{"compound": "trigonal CaZn2Sb2", "space_group": "P-3m1, No. 164", "method": "GW (G0W0@HSE06)", "calculated energy gap [eV]": 0.68, "measured": "band gap 0.26 eV (polycrystal, thermal gap from the Seebeck maximum)"}